Q: What does DFT (r2SCAN) give for TiNbIrPt in Pmmm?
A: The nearest neighbours (Nb–Ir) is 2.77 Å and the nearest neighbours (Ti–Pt) is 2.77 Å.

Task: estimate the r2SCAN+rVV10 result for Nd₃Au₃Bi₄ in I-43d (300 K).
Answer: cubic forces at classical thermal displacements percent of harmonic 20, four phonon percent of heat carrying phonons scattering 4 and tunnelling percent of conductivity 10

Q: What does DFT (r2SCAN) give for La₂PtAl₆ in P-3m1?
A: The mean Bader charge (La) is 1.17 e, the mean Bader charge (Pt) is -3.41 e and the mean Bader charge (Al) is 0.18 e.

Q: What does DFT (r2SCAN) give for Sc₂Pd₂Zn₃ in C2/m?
A: The unscreened plasma energy of free electrons is 4.47 eV, the least unscreened plasma energy over polarisations is 3.64 eV, the lowest plasmon is 12.59 eV, the plasmonic quality −ε1/ε2 at 633 nm is 0.44, the sunlight absorbed by an opaque piece is 37 % and the daylight through a 10 nm film is 33 %.

Q: What does r2SCAN+DMFT at 600 K with U = 7.1 eV, J = 1 eV and a fixed double counting give for Ti₃Mn₂H₂ in I4/mmm (u: 7.1, j: 1.0, double counting: fixed, bands: r2scan, kelvin: 600)?
A: The magnetic ions' share of the states at the poorer edge of the gap by DMFT, taken as 0 if there is no gap or a wide band sets it is 0.00 %.

Task: estimate the r2SCAN+U result for A-type Ce₂O₃.
Answer: distance to the next valence band of its spin 2.87 eV

Q: What does DFT (r2SCAN) give for Ca4Ti3O10 in Pbca?
A: The depth of the self-trapped electron's level is 1.05 eV, the electron self-trapping energy is 0.02 eV and the depth of the level of an electron self-trapped on Ti is 1.05 eV.

Task: estimate the DFT (r2SCAN) result for Hf₃Si₂ in P4/mbm.
Answer: electron phonon coupling lambda 0.40, three lowest branches share of lambda 20 %, superconducting temperature 0.34 K, superconducting temperature anisotropic 0.45 K, superconducting temperature by McMillan's formula 0.39 K and superconducting temperature by Allen and Dynes formula 0.40 K

Q: What does DFT (r2SCAN) give for La₂Pt₄Si₃Sb in P-4m2?
A: The elastic constant (C11) is 200 GPa, the elastic constant (C12) is 90.5 GPa, the elastic constant (C13) is 126 GPa, the elastic constant (C33) is 189 GPa, the elastic constant (C44) is 56.3 GPa and the elastic constant (C66) is 33.2 GPa.

Q: What does DFT (r2SCAN) give for L21 Ni₂FeAl?
A: The shear modulus is 43 GPa.

Q: What does DFT (r2SCAN) give for TaW8Mo3 in C2/m?
A: The colour CIELAB (L*) is 80, the colour CIELAB (a*) is 1, the colour CIELAB (b*) is 2 and the colour CIELAB (C*) is 3.

Q: What does DFT (r2SCAN) give for Ta-Y-Hf-O glass (cation ratio Ta:Y:Hf = 68:17:15) (remark: a learned potential made the glass)?
A: The static dielectric constant is 17.993.

Q: What does hybrid DFT (HSE06) give for Tl₂HgGeSe₄ in I-42m?
A: The calculated band gap is 1.17 eV.
In the lab, it shows a band gap of 1.28 eV (tetragonal I-42m, 300 K, optical absorption).

Task: estimate the DFT (r2SCAN) result for CoPdAg₂In in P3m1 (+2.4% (0001) biaxial strain).
Answer: lattice constant a 4.388 Å, lattice constant c 5.612 Å, density 8.798 g/cm³, mean distance to the nearest neighbour 2.707 Å, shortest distance from In to its first shell of neighbours 2.802 Å and longest distance from In to its first shell of neighbours 3.185 Å

Q: What does r2SCAN + spin-orbit coupling give for K₂MgHfS₄ in P2/m?
A: The valence spin splitting is 0.00 meV, the valence spin splitting coefficient α is 0.00 eV Å, the conduction spin splitting is 0.00 meV and the conduction spin splitting coefficient α is 0.00 eV Å.

Task: estimate the r2SCAN+rVV10 result for NaAcPo₂ in R-3m.
Answer: vibrational free energy (50 K) 13 meV/atom, vibrational free energy (100 K) 3 meV/atom, vibrational free energy (200 K) -33 meV/atom, vibrational free energy (298 K) -80 meV/atom, vibrational free energy (600 K) -271 meV/atom and vibrational free energy (1000 K) -585 meV/atom

Q: What does r2SCAN+rVV10 give for tetragonal Ba₃In₂O₆(001)/tetragonal AlInP₂(100) [zincblende (110)]?
A: The work of separation is 0.67 J/m², the shortest distance across is 1.79 Å and the interface dipole is -1.93 eV.

Q: What does DFT (r2SCAN) give for PdPt₄Sb₂ in P4/mmm?
A: The states at the Fermi level per eV per atom of its element (Pd 4d) is 0.39, the states at the Fermi level per eV per atom of its element (Pt 5d) is 0.33, the states at the Fermi level per eV per atom of its element (Sb 5s) is 0.15 and the states at the Fermi level per eV per atom of its element (Sb 5p) is 0.31.

Q: What does a learned potential give for Si₂₁Y₁₇.₂O₅₀.₁N₁₁.₈ glass?
A: The density is 3.883 g/cm³, the number density is 75.874 atoms/nm³ and the mean coordination of the cations is 5.208.

Q: What does DFT (r2SCAN) give for MgNi₁₄Ir in Amm2?
A: The field gradient Vzz (Mg) is -1.29 ×10²¹ V/m², the quadrupole coupling size (Mg) is 6.19 MHz and the highest NQR line (Mg) is 1.86 MHz.

Q: What does DFT (r2SCAN) give for Sn₂O(CN₂) in Pccn?
A: The static permittivity is 34.7.

Task: estimate the DFT (r2SCAN) result for Sc₂MgPd₄Ga in R-3m.
Answer: field gradient Vzz (Sc) 0.12 ×10²¹ V/m², field gradient's asymmetry (Sc) 0.00, quadrupole coupling size (Sc) 0.634 MHz, highest NQR line (Sc) 0.136 MHz, field gradient Vzz (Mg) 0.06 ×10²¹ V/m² and field gradient's asymmetry (Mg) 0.00

Q: What does r2SCAN+U give for clinopyroxene CaFeGe₂O₆?
A: The field gradient Vzz (Ge) is -11.5 ×10²¹ V/m², the field gradient's asymmetry (Ge) is 0.56, the quadrupole coupling size (Ge) is 54.7 MHz and the highest NQR line (Ge) is 8.89 MHz.

Q: What does r2SCAN+U give for Lu₂Co(SO₄)₂(TeO₃)₂ in P-1?
A: The mean Bader charge (Lu) is 2.32 e, the mean Bader charge (Co) is 1.45 e, the mean Bader charge (Te) is 2.41 e, the mean Bader charge (S) is 4.11 e and the mean Bader charge (O) is -1.37 e.

Q: What does r2SCANh give for MoBO₄ in I4₁/amd?
A: The calculated least direct gap is 2.00 eV, the density is 5.41 g/cm³ and the energy above competing phases is 44 meV/atom.

Q: What does HSE06 + spin-orbit coupling give for holes in YCu4In in F-43m?
A: The Seebeck coefficient at 300 K (doping 1e+18 per cm³) is 9 μV/K, the Seebeck coefficient at 300 K (doping 1e+19 per cm³) is 19 μV/K, the Seebeck coefficient at 300 K (doping 1e+20 per cm³) is 82 μV/K and the Seebeck coefficient at 300 K (doping 1e+21 per cm³) is 76 μV/K.

Q: What does DFT (r2SCAN) give for CsSb(SO₄)₂ in P2₁2₁2₁?
A: The electrons per atom (filled shells, Cs 5p) is 6.0, the band centre from the valence band top (filled shells, Cs 5p) is -5.40 eV, the electrons per atom (filled shells, Sb 5s) is 1.7, the band centre from the valence band top (filled shells, Sb 5s) is -5.71 eV, the electrons per atom (filled shells, Sb 5p) is 1.4 and the band centre from the valence band top (filled shells, Sb 5p) is -4.48 eV.

Task: estimate the hybrid DFT (HSE06) result for ZnSnSbP in Cc.
Answer: calculated band gap 0.93 eV

Q: What does DFT (r2SCAN) give for CuZr₂MoN₄ in C2?
A: The volume is 12.3 Å³ per atom.

Q: What does r2SCAN+rVV10 shifted to the HSE06 gap give for Cs₂SrBrCl₃ in Immm?
A: The refractive index at long wavelengths is 1.59, the electronic permittivity is 2.53, the refractive index at 589 nm is 1.61, the birefringence at long wavelengths is 0.009, the birefringence at 589 nm is 0.010 and the Abbe number is 44.

Task: estimate the r2SCAN+rVV10 result for C10H16N2S2 in C2/c.
Answer: quadrupole coupling size (S) 31.0 MHz and highest NQR line (S) 17.7 MHz

Q: What does hybrid DFT (HSE06) give for K2MgSnSe4 in I-4?
A: The calculated band gap is 2.81 eV.